First-principles data

Formula  Symmetry  System  Functional  Remark  Result  lab value
Mg₃CdSe₂S₂  Cm, no. 8  superlattice period 1 + 1  WC  -  volume 25 Å³ per atom  -
Ta2RuPt  I4/mmm  -  PET-OMAD-S (machine-learned potential)  -  shear modulus (Hill average) 85.37 GPa; Young's modulus (Hill average) 230.3 GPa; elastic constant C11 306.0 GPa; elastic constant C12 233.5 GPa; elastic constant C13 201.6 GPa; elastic constant C33 408.6 GPa  -
Pd4Se  P-421c  -  r2SCAN  -  density 10.60 g/cm³; energy above competing phases -8 meV/atom; cohesive energy 3.96 eV/atom; states at Fermi level 0.45 per eV per atom  density = 10.74 g/cm³ (pycnometry)
MgZn₃Se₄ (magnesium zinc selenide)  P-43m, no. 215  -  PBEsol  -  birefringence (extraordinary less ordinary index) 0.000  -
CaHfRu6B4  Pmmm  -  r²SCAN, from the optical spectrum  -  plasma energy of the free electrons 4.05 eV  -
cubic potassium cesium antimonide  -  at 3 GPa  PBEsol  -  volume 34 Å³ per atom  -
SrGaGeH  P3m1  +1.5% biaxial strain in the (0001) plane  LDA  -  energy relative to the unstrained cell 4.092 meV/atom; mean in-plane stress, positive in tension 2.285 GPa  -
Cu₈P (copper phosphide)  I4/mmm, no. 139  -  a learned potential, quasi-harmonic to first order, on a structure that the potential relaxed and DFT didn't  -  mean linear thermal expansion at 300 K by a learned potential 18.6 10⁻⁶/K; mean Grüneisen parameter at 300 K by a learned potential 2.38; thermal pressure coefficient at 300 K by a learned potential 7.95 MPa/K; thermal expansion along a at 300 K by a learned potential 16.3 10⁻⁶/K; thermal expansion along b at 300 K by a learned potential 16.3 10⁻⁶/K; thermal expansion along c at 300 K by a learned potential 23.1 10⁻⁶/K  -
HfMg₂B₆ (hafnium magnesium boride)  R-3m, no. 166  -  PBEsol  -  density of states within about 0.4 eV of the Fermi level 0.232 states/eV per atom; shear modulus (Hill average) 155.8 GPa; Young's modulus (Hill average) 366.3 GPa; highest zone-centre vibration of the computed cell 792.3 cm⁻¹; energy of mixing from MgB2 and HfB2 in the P6/mmm structure 70.47 meV/atom; Poisson's ratio (Hill average) 0.175  -
thorium nitride fluoride (ThNF)  R-3m, no. 166  -  r²SCAN+rVV10  without LO-TO splitting  highest zone-center phonon frequency 560 cm⁻¹  -
MoSeTe  R3m, no. 160  -  PBE+D3(BJ)  without LO-TO splitting  highest zone-center phonon frequency 316 cm⁻¹  -
V3Rh  R-3m  -  r²SCAN+rVV10  -  largest atomic moment 0.39 μB; magnetisation 0.00 T; size of the spin polarisation at Fermi level 0.0 %; lead of parallel spins over the best other order -22.7 meV per magnetic atom  -
LiAsTe₂  R-3m, no. 166  -  r2SCAN  -  net magnetic moment 0.0 μB per atom  -
lutetium oxide bromide (LuOBr)  P4/nmm, no. 129  -  r²SCAN+D4  -  theoretical excess of a free layer's least direct gap over its band gap 0.00 eV; depth of a free layer's highest filled level below the vacuum's 7.54 eV; step in the vacuum level across a free layer 0.00 eV; theoretical excess of a free layer's band gap over the crystal's 0.24 eV; net moment of a free layer 0 μB per nm²  -
ScMoO₃ (scandium molybdenum oxide)  R-3, no. 148  -  the learned potential PET-MAD, at its own relaxed structure and not DFT's  -  volume in a learned potential, at its own relaxed structure 11.33 Å³ per atom; formation energy in a learned potential, at its own relaxed structures -2.673 eV per atom; energy above rivals in a learned potential, at its own relaxed structures 216 meV per atom  -
Ge₃Si₂Te₅  Cm, no. 8  -  r²SCAN+D4  -  exfoliation energy 21.5 meV/Å²; exfoliation energy without the dispersion term 10.5 meV/Å²  -
Sc3Ti2N5  I4/mmm  -  r2SCAN  -  volume 11 Å³ per atom  -
HfZrNb₂Ge (hafnium zirconium niobium germanide)  I4/mmm, no. 139  -  r2SCAN  -  density 9.17 g/cm³; cohesive energy 6.06 eV/atom; states at Fermi level 0.739 per eV per atom  -
calcium magnesium silicide (CaMgSi)  Pnma, no. 62  -2.25% (001) biaxial strain, out-of-plane dimension fixed  PBEsol  -  energy relative to the unstrained cell 10.22 meV/atom; mean in-plane stress, positive in tension -3.364 GPa  -
AlBN₂  R3m, no. 160  -  PBEsol  -  lattice constant a 2.847 Å; lattice constant c 14.02 Å; density 3.330 g/cm³; mean distance to the nearest neighbour 1.642 Å; shortest distance from B to its first shell of neighbours 1.518 Å; longest distance from B to its first shell of neighbours 1.518 Å  -
Zn2SeS3  P21  -  HSE06  -  theoretical band gap 2.2 eV  -
chalcopyrite lithium gallium ditelluride  I-42d, no. 122  -  PBE  -  density 4.48 g/cm³; energy above competing phases -29 meV/atom; cohesive energy 2.90 eV/atom  -
aluminum trifluoride (AlF₃)  P4₂/mnm, no. 136  -  r2SCAN  -  volume 10 Å³ per atom  AlF3 (R-3c): volume = 10.92 Å³/atom (diffraction)
Mg₃SiS₄Br₂  Pnma, no. 62  -  HSE06  -  theoretical least direct gap 4.90 eV  -
Mg₂SbN₃  Cc, no. 9  -  HSE06  -  net magnetic moment 0.0 μB per atom  -
CaNiSb (calcium nickel antimonide)  Pnma, no. 62  -  PBE  -  volume 21 Å³ per atom  -
K₂Ga₂O₇B₂  P321, no. 150  -  HSE06  -  theoretical least direct gap 5.76 eV  -
BiSnSbTe₄  R3m, no. 160  sheet, 1-layer-thick film  optB88-vdW  -  cleavage energy 0.4 J/m²  -
TiCuAl2  P3m1  -  r2SCAN  -  resistivity times mean free path, ρλ (along c) 19.06 10⁻¹⁶ Ω m²  -
In₄Te₂SeS  P3m1, no. 156  under biaxial strain of -3% in the (0001) plane  SevenNet-l3i5+D3(BJ) (machine-learned potential)  -  energy relative to the unstrained cell 10.43 meV/atom; mean in-plane stress, positive in tension -1.756 GPa  -
alpha-germanium monoselenide  Pnma, no. 62  sheet, 3-layer slab  rev-vdW-DF2  -  cleavage energy 0.5 J/m²  -
tungstic oxide (WO₃)  P4/nmm, no. 129  -4.5% (110) biaxial strain, out-of-plane dimension fixed  PBEsol  -  theoretical smallest direct gap 0.466 eV  unstrained WO3 (P21/c): smallest direct gap = 3.5 eV (direct optical gap, photoelectrochemical)